DFT results

According to r²SCAN with HSE06 band edges, the H interstitial in α-BaHf(PO$_{4}$)$_{2}$ (under the most favorable growth conditions for the defect) (remark: further charges may be stable) has a formation energy with Fermi level at valence band top (charge +1) of -2.16 eV, a formation energy with Fermi level at valence band top (charge 0) of 3.00 eV and a formation energy with Fermi level at valence band top (charge -1) of 6.74 eV.

At the r²SCAN+U level, Sr2Fe2(PO4)3F2 (space group P-1) shows a shear modulus of 38.2 GPa, a Young's modulus of 96.9 GPa, a Poisson ratio of 0.27, a density of 3.75 g/cm³, a hydrostatic bulk modulus of 66.7 GPa and a universal anisotropy index of 0.81.

According to DFT-r2SCAN, SrPdAsO$_{6}$ (space group P312) has a rms displacement at 298 K (Sr, c) of 0.076 Å, a rms displacement at 298 K (Sr, perpendicular to c) of 0.095 Å, a rms displacement at 298 K (Pd, c) of 0.073 Å, a rms displacement at 298 K (Pd, perpendicular to c) of 0.062 Å, a rms displacement at 298 K (As, c) of 0.078 Å and a rms displacement at 298 K (As, perpendicular to c) of 0.067 Å.

At the DFT-r2SCAN level, InGaSnO$_{5}$ (space group P2/m) shows a bulk modulus of 157 GPa.

According to DFT-r2SCAN, Ti$_{3}$SnC$_{2}$ MAX phase has a volume of 13.3 Å³/atom.

At the DFT-r2SCAN level, Hf2WAl3 (space group R-3m) shows a shear modulus of 106 GPa, a Young's modulus of 260 GPa, a Poisson ratio of 0.22, a density of 9.88 g/cm³, a hydrostatic bulk modulus of 154 GPa and a universal anisotropy index of 0.10.

According to HISS, hexagonal close-packed aluminium (-1.6% uniaxial strain parallel to [0001]) (remark: doubtful) has an energy relative to the unstrained cell of 1.868 meV/atom.

Experiment gives BN (P63/mmc) a volume of 9.04 Å³/atom (diffraction). At the GFN1-xTB (tight binding) level, hexagonal boron nitride shows a volume of 9.3 Å³/atom.